First-principles data

crystal  space group  system  method  result  lab value
B2GaLaO6  R-3, No. 148  in the unit cell of YGaB2O6  PBEsol  calculated energy band gap 4.8 eV  -
α-P4S4  C2/c  -  r2SCAN+rVV10  E above hull 24 meV/atom; cohesive energy 3.47 eV atom⁻¹; ρ_calc 2.26 g cm⁻³  density 2.22 g/cm³ (α)
half-Heusler PtSnU  -  -  r²SCAN  maximum sphere-projected spin moment 2.02 μB  -
OSn  P63mc, No. 186  -  vdW-DF3-opt2  V/N 17 Å³ per atom  OSn (P4/nmm): volume 17.48 Å³/atom (diffraction)